Simulation summary

| compound | space group | system | observed | method | result |
|---|---|---|---|---|---|
| layered perovskite Sr<sub>2</sub>RuO<sub>4</sub>(001) surface | I4/mmm, tetragonal | 19.0 Å thin film | - | PBEsol+DMFT | electronic heat capacity coefficient γ 18.823 mJ/(mol K²) |
| MgSe | R3m, rhombohedral | - | MgSe (phase not stated): standard entropy 62.8 J/(mol K) (298 K); MgSe (rock salt, Fm-3m): heat capacity 47.98 J/(mol K) (298 K) | PBEsol | mean linear thermal expansion coefficient at 300 K 5.166 10⁻⁶/K; mean Grüneisen parameter at 300 K 0.509; heat capacity at constant pressure at 300 K 46.10 J/(mol K); entropy at 298.15 K 65.76 J/(mol K) |
| TbNbO<sub>4</sub> | P2/c, monoclinic | - | - | r2SCAN, quasi-harmonic to first order, at constant pressure, with the electrons' part, if any | heat capacity at constant pressure at 300 K by r2SCAN 115.2 J/(mol K) |
| Pt<sub>2</sub>Pd | I4/mmm, tetragonal | - | - | PBEsol+DMFT | electronic heat capacity coefficient γ 12.552 mJ/(mol K²) |
| Hf2ReRh | Fm-3m | - | - | r2SCAN | energy above hull 25 meV/atom; cohesive energy 7.15 eV/atom; states at Fermi level 0.20 per eV per atom; unenhanced Sommerfeld coefficient 1.88 mJ/(mol K²); density 15.57 g/cm³; formation energy with spin-orbit coupling -0.717 eV/atom |
| TaV<sub>4</sub>B<sub>6</sub> | Cmmm, orthorhombic | - | - | r2SCAN | energy above hull 18 meV/atom; cohesive energy 6.67 eV/atom; states at Fermi level 0.32 per eV per atom; unenhanced Sommerfeld coefficient 8.4 mJ/(mol K²); density 7.50 g/cm³; formation energy with spin-orbit coupling -0.870 eV/atom |
| Zr3Co3Ga | Cmcm | - | - | r2SCAN | energy above hull 86 meV/atom; cohesive energy 5.19 eV/atom; states at Fermi level 0.68 per eV per atom; unenhanced Sommerfeld coefficient 11.20 mJ/(mol K²); density 7.78 g/cm³ |
| Hf<sub>2</sub>TiN<sub>2</sub> | C2/m, monoclinic | - | - | PBEsol+DMFT | electronic heat capacity coefficient γ 3.950 mJ/(mol K²) |
| SrTl<sub>2</sub>P<sub>2</sub> | P6<sub>3</sub>/mmc, hexagonal | - | - | r2SCAN | entropy at 298.15 K 201.35 J/(mol K) |
| BaAl<sub>4</sub>O<sub>7</sub> | Pmn2<sub>1</sub>, orthorhombic | - | - | r2SCAN | vibrational entropy (50 K) 20 J/(mol K); vibrational entropy (100 K) 59 J/(mol K); vibrational entropy (200 K) 139 J/(mol K); vibrational entropy (298 K) 209 J/(mol K); vibrational entropy (600 K) 374 J/(mol K); vibrational entropy (1000 K) 516 J/(mol K) |
| Y<sub>2</sub>GeTe<sub>4</sub> | C2/m, monoclinic | - | - | r2SCAN+rVV10, harmonic, at constant volume | harmonic heat capacity at 298 K by r2SCAN 170.8 J/(mol K) |
| Sc<sub>2</sub>Fe<sub>3</sub>Co | P4<sub>3</sub>32, cubic | - | - | r2SCAN, quasi-harmonic to first order, at constant pressure, with the electrons' part, if any | heat capacity at constant pressure at 300 K by r2SCAN 140.4 J/(mol K) |
| Ca<sub>2</sub>Al<sub>3</sub>Sn | R-3m, rhombohedral | - | - | r2SCAN | energy above hull 32 meV/atom; cohesive energy 3.43 eV/atom; states at Fermi level 0.39 per eV per atom; unenhanced Sommerfeld coefficient 5.58 mJ/(mol K²); density 3.43 g/cm³; formation energy with spin-orbit coupling -0.400 eV/atom |
| B20-type MnGe | - | +1.5% strain applied along the [001] axis | unstrained MnGe (P213): Sommerfeld coefficient 16 mJ/(mol K²) | PBEsol+DMFT | electronic heat capacity coefficient γ 21.22 mJ/(mol K²) |
| Ti<sub>2</sub>N<sub>2</sub>O | I4/mmm, tetragonal | - | - | PBEsol | lowest optical phonon at the zone centre (negative if imaginary) 200.0 cm⁻¹; heat capacity at constant pressure at 300 K 88.85 J/(mol K); entropy at 298.15 K 80.50 J/(mol K) |
| Na<sub>2</sub>RuO<sub>3</sub> | C2/c, monoclinic | - | - | r2SCAN | isochoric heat capacity (50 K) 11.4 J/(mol K); isochoric heat capacity (100 K) 43.8 J/(mol K); isochoric heat capacity (200 K) 94.2 J/(mol K); isochoric heat capacity (298 K) 118.8 J/(mol K); isochoric heat capacity (600 K) 141.0 J/(mol K); isochoric heat capacity (1000 K) 146.4 J/(mol K) |
| NiRhSn2 | Pmc21 | - | - | r2SCAN | energy above hull 46 meV/atom; cohesive energy 4.47 eV/atom; states at Fermi level 0.37 per eV per atom; unenhanced Sommerfeld coefficient 3.48 mJ/(mol K²); density 9.35 g/cm³; formation energy with spin-orbit coupling -0.309 eV/atom |
| LaMg<sub>2</sub>InSi | I4mm, tetragonal | - | - | r2SCAN | energy above hull 43 meV/atom; cohesive energy 3.33 eV/atom; states at Fermi level 0.45 per eV per atom; unenhanced Sommerfeld coefficient 5.35 mJ/(mol K²); density 4.57 g/cm³ |
| Zr3Co2Ga3 | P-62m | +6.75% shear strain between [1-100] and [0001] | - | PBEsol+DMFT | electronic heat capacity coefficient γ 12.888 mJ/(mol K²) |
| Sc<sub>6</sub>Rh<sub>2</sub>Pd | Fmmm, orthorhombic | - | - | r2SCAN | energy above hull 72 meV/atom; cohesive energy 4.99 eV/atom; states at Fermi level 0.55 per eV per atom; unenhanced Sommerfeld coefficient 11.70 mJ/(mol K²); density 5.49 g/cm³ |
| CaMg<sub>3</sub> | P6<sub>3</sub>/mmc, hexagonal | - | - | r2SCAN | lowest optical phonon at the zone centre (negative if imaginary) 73.87 cm⁻¹; mean linear thermal expansion coefficient at 300 K 21.07 10⁻⁶/K; thermal expansion coefficient across the c axis at 300 K 21.44 10⁻⁶/K; thermal expansion coefficient along the c axis at 300 K 20.34 10⁻⁶/K; mean Grüneisen parameter at 300 K 1.338; heat capacity at constant pressure at 300 K 98.72 J/(mol K) |
| Rb<sub>4</sub>Pu<sub>3</sub>ZrS<sub>8</sub> | R-3m, rhombohedral | - | - | r2SCAN+rVV10 | energy above hull 17 meV/atom; cohesive energy 4.71 eV/atom; states at Fermi level 0.54 per eV per atom; unenhanced Sommerfeld coefficient 20.3 mJ/(mol K²); density 5.42 g/cm³; formation energy with spin-orbit coupling -1.876 eV/atom |
| RuRh<sub>8</sub> | I4/mmm, tetragonal | - | - | r2SCAN | energy above hull 0.0 meV/atom; cohesive energy 5.54 eV/atom; states at Fermi level 1.03 per eV per atom; unenhanced Sommerfeld coefficient 21.78 mJ/(mol K²); density 12.46 g/cm³ |
| Ca<sub>2</sub>Nb<sub>2</sub>O<sub>7</sub> | P2<sub>1</sub>, monoclinic | - | Ca2Nb2O7 (phase not stated): heat capacity 218.1 J/(mol K) (298.15 K) | r2SCAN | isochoric heat capacity (50 K) 28 J/(mol K); isochoric heat capacity (100 K) 87 J/(mol K); isochoric heat capacity (200 K) 170 J/(mol K); isochoric heat capacity (298 K) 212 J/(mol K); isochoric heat capacity (600 K) 254 J/(mol K); isochoric heat capacity (1000 K) 266 J/(mol K) |
| Ag3TeF8 | C222 | - | - | r2SCAN | energy above hull 160 meV/atom; cohesive energy 3.03 eV/atom; states at Fermi level 0.44 per eV per atom; unenhanced Sommerfeld coefficient 12.5 mJ/(mol K²); density 4.48 g/cm³; formation energy with spin-orbit coupling -1.526 eV/atom |
| WCr<sub>2</sub>O<sub>8</sub> | P-3m1, trigonal | - | - | PBEsol+DMFT | electronic heat capacity coefficient γ 10.99 mJ/(mol K²) |
| Co₂DyB₂ | I4/mmm, no. 139 | - | - | r2SCAN | energy above hull 0.0 meV/atom; states at Fermi level 0.28 per eV per atom; unenhanced Sommerfeld coefficient 3.30 mJ/(mol K²); density 8.61 g/cm³ |
| ZrSnO<sub>4</sub> | P2/c, monoclinic | - | - | r2SCAN, harmonic, at constant volume | harmonic heat capacity at 298 K by r2SCAN 112.8 J/(mol K) |
| Hf4Se5S | C2/m | - | - | r2SCAN | energy above hull 81 meV/atom; cohesive energy 5.56 eV/atom; states at Fermi level 0.21 per eV per atom; unenhanced Sommerfeld coefficient 4.9 mJ/(mol K²); density 8.55 g/cm³; formation energy with spin-orbit coupling -1.452 eV/atom |
| ScHfRuRh | P4mm, tetragonal | - | - | r2SCAN | energy above hull 33 meV/atom; cohesive energy 6.47 eV/atom; states at Fermi level 0.28 per eV per atom; unenhanced Sommerfeld coefficient 2.64 mJ/(mol K²); density 10.58 g/cm³; formation energy with spin-orbit coupling -0.939 eV/atom |
| Te<sub>2</sub>SO<sub>7</sub> | Pmn2<sub>1</sub>, orthorhombic | - | - | r2SCAN+rVV10 | isochoric heat capacity (50 K) 38 J/(mol K); isochoric heat capacity (100 K) 83 J/(mol K); isochoric heat capacity (200 K) 139 J/(mol K); isochoric heat capacity (298 K) 174 J/(mol K); isochoric heat capacity (600 K) 221 J/(mol K); isochoric heat capacity (1000 K) 238 J/(mol K) |
| Ba<sub>2</sub>AuSi<sub>3</sub> | Fmmm, orthorhombic | - | - | r2SCAN | energy above hull 0.0 meV/atom; cohesive energy 4.24 eV/atom; states at Fermi level 0.16 per eV per atom; unenhanced Sommerfeld coefficient 2.22 mJ/(mol K²); density 5.87 g/cm³; formation energy with spin-orbit coupling -0.669 eV/atom |